Calculated properties

At the TASK level, Na2YBiTe3Se in Pm (+2% biaxial strain in (010), no Poisson relaxation) shows a calculated E_g of 2.53 eV.
According to GW (G₀W₀@LDA), tin(II) chloride in Pnma (with the lattice vectors of SnBr2) has a calculated E_g of 4.35 eV. Experiment gives unstrained SnCl2 (Pnma) a band gap of 3.9 eV.
According to DFT-HSE06, TlCoFeF6 in P-1 has a calculated E_g of 2.78 eV.
According to HLE17, orthorhombic copper germanium selenide in Imm2 has a calculated E_g of 0.00 eV. In experiments on it, the band gap is 0.78 eV (direct).
According to DFT-HSE06, SrHgNpI6 in P312 has a calculated E_g of 0.57 eV.
According to LC-ωPBE, chalcostibite copper antimony disulfide in Pnma (structure relaxed with r2SCAN+rVV10) has a calculated E_g of 5.97 eV. Experimentally, it has an optical gap of 1.5 eV (surface oxidised to antimony oxide, optical measurements).
According to DFT-HSE06, Li3SrCuTe3 in R3m has a calculated E_g of 2.45 eV.
At the DFT-r2SCAN level, B2 ScMg in Pm-3m shows a calculated E_g of 0.00 eV.
According to DFT-PBEsol, Ba2SrCaO4 in P2/m (+3.6% shear strain between [100] and [010]) has a calculated E_g of 2.22 eV.
At the DFT-HSE06 level, a statistically disordered mixed crystal of As0.533Bi1.467Te3 in R-3m shows a calculated E_g of 0.83 eV.
At the DFT-HSE06 level, C12H12O4 in C2/m shows a calculated E_g of 6.03 eV.
At the HSEsol level, Ru2IrSi3 in P4/mmm shows a calculated E_g of 0.00 eV.
According to DFT-HSE06, C24H22ClNO3 in P1 has a calculated E_g of 3.57 eV.
According to rMS-RPBEl, Pt3PdS8 in R-3m has a calculated E_g of 0.65 eV.
According to DFT-HSE06, Sc2GeSb2Te7 in P-3m1 (+1% biaxial strain in the (0001) plane) has a calculated E_g of 0.70 eV.
At the PBE0 level, Ba2InSbSe5 in Cmc21 shows a calculated E_g of 2.13 eV. Experimentally, it has a band gap of 1.92 eV (powder).
According to DFT-PBEsol, LaSc2InN4 in P4/mmm (with the lattice vectors of YSc2InN4) has a calculated E_g of 0.00 eV.
According to HISS, the (0 0 1) surface plane of terbium dodecaboride in Fm-3m (d_slab = 7.4 Å) has a calculated E_g of 0.00 eV. As measured, bulk TbB12 (UB12 type, Fm-3m) has a band gap of 0 eV (metallic, no gap).
According to DFT-HSE06, CaSn2Te4 in Cmcm has a calculated E_g of 0.00 eV.
According to HISS, In4Ga3P7 in R3m (with the lattice vectors of In4Ga3As7) has a calculated E_g of 1.21 eV.
At the DFT-HSE06 level, Ba2MgRe2N6 in R-3m shows a calculated E_g of 2.55 eV.
At the DFT-HSE06 level, ordered Rb0.5Na0.5PbAs in P3m1 shows a calculated E_g of 0.53 eV.
According to DFT-r2SCAN, CaMgO2 in Pmmn has a calculated E_g of 3.60 eV.
According to M06-SX, La6MoO12 in R-3 has a calculated E_g of 4.41 eV.